Computed values

We ran HSE06 on CsAuI6 (P-1) and found that its calculated band gap E_g is 1.4 eV.
When Ca2Mg3La (P4/mmm) is calculated with HSE12s, the calculated band gap E_g is 0.0 eV.
We ran N12-SX on SrGeAs2O8 (C2/m) (on the lattice of BaGeAs2O8) and found that its calculated band gap E_g is 5.0 eV.
When EuMnCoGe2 (I-4m2) is calculated with r2SCAN, the calculated band gap E_g is 0.0 eV.
We ran PBEsol on LaYbS3 (Cmcm) (remark: doubtful: two programs disagree under PBEsol; 4f levels left out) and found that its calculated band gap E_g is 0.6 eV. In experiments on LaYbS3 (Pnma), the band gap is 1.6 eV (diffuse reflectance).
We ran M06-SX on CaMn2O5 (Pmmn) (+3% uniaxial strain along [001]) and found that its calculated band gap E_g is 2.2 eV.
When tetragonal AgGaS2 (+2.4% uniaxial strain along [110]) is calculated with r2SCAN, the calculated band gap E_g is 1.6 eV. In experiments on unstrained AgGaS2 (I-42d), the band gap is 2.62 eV (298 K).
We ran r2SCAN+rVV10 on BaGdAgS3 (Cmcm) and found that its calculated band gap E_g is 2.0 eV.
We ran HSE06 on K2Pb2Te2Se (C2/m) and found that its calculated band gap E_g is 1.2 eV.
When OsSe6 (P-3m1) is calculated with r2SCAN+rVV10, the calculated band gap E_g is 0.0 eV.
We ran HSE06 on Ba7Nb6O21 (R-3m) and found that its calculated band gap E_g is 0.0 eV.
We ran HSE06 on VRuRhZn(110) surface (F-43m) (8.4 Å film) and found that its calculated band gap E_g is 0.0 eV.